First-principles data

Formula; Space group; System; Theory; Calculated E_gap [eV]; experimental value
Sr3SiO; Imma; +1% biaxial strain in the (100) plane, other dimensions held; hybrid DFT (HSE06); 0.6; Sr3SiO (Pnma): optical gap 0.84 eV (from a Tauc plot for a direct gap, at room temperature, by diffuse reflectance, on a pressed powder)